Measured properties

compound	unit cell volume (experimental) [Å³]
USeO5 (P21/m, 14 atoms per cell, diffraction)	213.1
Rb(MnP)2 (I4/mmm, 10 atoms per cell)	222.7
BaGa4 (I4/mmm, Z = 2, powder X-ray diffraction)	224.7
Er2SiO5 (P21/c, 32 atoms per cell, diffraction)	393.1
Lu2Ti2O7 (cubic pyrochlore, Fd-3m, 88 atoms per cell)	1006
H11C5N3Cl2 (P21, Z = 2, 150 K, diffraction)	423.2
RhThAl (Fe2P type, P-62m, 9 atoms per cell)	184.1
MnAlFe2 (Fm-3m, 16 atoms per cell, X-ray diffraction)	199.9
MgH18C6S2N4O12 (P-1, 43 atoms per cell, 298 K, diffraction)	426.2
Rh7Pb3O15 (P63/mcm, Z = 4, 293 K, diffraction)	1233
Ca2H2S2O9 (C2, Z = 6, diffraction)	1058
LiNbO3 (ferroelectric R3c, R3c, hexagonal axes, Z = 6, single crystal, hexagonal setting, single-crystal XRD)	317.8
CdP2H16C5Cl2O9 (P-1, 70 atoms per cell, 150 K, diffraction)	749.9
NdNiIn (Fe2P type, P-62m, Z = 3)	192.9
Si3N4 (P63/m, Z = 2)	145.9
LaCl3 (P63/m, Z = 2)	212.2